Simulation summary

* Yb-124 (Ba$_2$YbCu$_4$O$_8$): r2SCAN energy above the ground-state hull 0.0 meV/atom, cohesive energy per atom 4.79 eV per atom, DOS at E$_F$ 0.16 per eV per atom, γ$_{bare}$ 5.5 mJ/(mol K²), ρ$_{calc}$ 6.90 g/cm3
* Sr$_3$LaRh$_8$ (No. 160): r2SCAN energy above the ground-state hull 2 meV/atom, cohesive energy per atom 4.80 eV per atom, DOS at E$_F$ 0.99 per eV per atom, γ$_{bare}$ 28.0 mJ/(mol K²), ρ$_{calc}$ 8.97 g/cm3
* YAuGe (No. 44): r2SCAN energy above the ground-state hull 45 meV/atom, cohesive energy per atom 4.68 eV per atom, DOS at E$_F$ 0.47 per eV per atom, γ$_{bare}$ 3.33 mJ/(mol K²), ρ$_{calc}$ 9.55 g/cm3, E$_{form}$ (SOC) -0.901 eV per atom [experiment: YAuGe (P63mc): Sommerfeld coefficient 0.66 mJ/(mol K²) (down to 0.5 K, from the heat capacity, on a single crystal)]
* Mn$_2$Ni$_3$Zn (No. 123): r2SCAN energy above the ground-state hull 10 meV/atom, cohesive energy per atom 3.92 eV per atom, DOS at E$_F$ 0.34 per eV per atom, γ$_{bare}$ 4.86 mJ/(mol K²), ρ$_{calc}$ 8.02 g/cm3
* NbAg$_4$Zn$_5$ (No. 123): r2SCAN energy above the ground-state hull 53 meV/atom, cohesive energy per atom 2.58 eV per atom, DOS at E$_F$ 0.30 per eV per atom, γ$_{bare}$ 7.2 mJ/(mol K²), ρ$_{calc}$ 9.06 g/cm3
* La$_4$InSnO (No. 63): r2SCAN energy above the ground-state hull 71 meV/atom, cohesive energy per atom 4.83 eV per atom, DOS at E$_F$ 0.82 per eV per atom, γ$_{bare}$ 13.58 mJ/(mol K²), ρ$_{calc}$ 6.34 g/cm3, E$_{form}$ (SOC) -1.369 eV per atom
* La$_4$SiSe$_2$S (No. 10): r2SCAN+rVV10 energy above the ground-state hull 10 meV/atom, cohesive energy per atom 5.77 eV per atom, DOS at E$_F$ 0.41 per eV per atom, γ$_{bare}$ 7.68 mJ/(mol K²), ρ$_{calc}$ 5.72 g/cm3
* Sc4HfRu5 (P4/mmm): r2SCAN energy above the ground-state hull 4 meV/atom, cohesive energy per atom 6.04 eV per atom, DOS at E$_F$ 0.59 per eV per atom, γ$_{bare}$ 14.0 mJ/(mol K²), ρ$_{calc}$ 8.75 g/cm3, E$_{form}$ (SOC) -0.640 eV per atom
* Yb$_3$Pd$_4$ (No. 148): r2SCAN energy above the ground-state hull 9 meV/atom, cohesive energy per atom 4.03 eV per atom, DOS at E$_F$ 2.14 per eV per atom, γ$_{bare}$ 35.35 mJ/(mol K²), ρ$_{calc}$ 11.17 g/cm3, E$_{form}$ (SOC) -0.852 eV per atom
* Zr$_2$W$_4$Al$_3$C$_3$ (No. 15): r2SCAN energy above the ground-state hull 29 meV/atom, cohesive energy per atom 6.82 eV per atom, DOS at E$_F$ 0.45 per eV per atom, γ$_{bare}$ 12.7 mJ/(mol K²), ρ$_{calc}$ 10.13 g/cm3, E$_{form}$ (SOC) -0.397 eV per atom
* Ba$_2$RuRhGe$_2$ (No. 115): r2SCAN+rVV10 energy above the ground-state hull 7 meV/atom, cohesive energy per atom 4.81 eV per atom, DOS at E$_F$ 0.57 per eV per atom, γ$_{bare}$ 8.04 mJ/(mol K²), ρ$_{calc}$ 6.66 g/cm3
* Y3PdN (Cmcm): r2SCAN energy above the ground-state hull 77 meV/atom, cohesive energy per atom 5.33 eV per atom, DOS at E$_F$ 0.59 per eV per atom, γ$_{bare}$ 6.90 mJ/(mol K²), ρ$_{calc}$ 6.13 g/cm3
* CuTi$_{16}$S$_{32}$ (No. 160): r2SCAN energy above the ground-state hull 8 meV/atom, cohesive energy per atom 5.01 eV per atom, DOS at E$_F$ 0.14 per eV per atom, γ$_{bare}$ 15.7 mJ/(mol K²), ρ$_{calc}$ 3.23 g/cm3
* Hf$_4$AuC$_2$As (No. 187): r2SCAN energy above the ground-state hull 57 meV/atom, cohesive energy per atom 6.81 eV per atom, DOS at E$_F$ 0.41 per eV per atom, γ$_{bare}$ 7.76 mJ/(mol K²), ρ$_{calc}$ 13.02 g/cm3, E$_{form}$ (SOC) -0.942 eV per atom
* CaAgGe$_2$ (No. 62): r2SCAN energy above the ground-state hull 34 meV/atom, cohesive energy per atom 3.56 eV per atom, DOS at E$_F$ 0.25 per eV per atom, γ$_{bare}$ 2.36 mJ/(mol K²), ρ$_{calc}$ 5.70 g/cm3
* RhRuNbO$_6$ (No. 163): r2SCAN energy above the ground-state hull 66 meV/atom, cohesive energy per atom 5.63 eV per atom, DOS at E$_F$ 0.30 per eV per atom, γ$_{bare}$ 6.30 mJ/(mol K²), ρ$_{calc}$ 6.77 g/cm3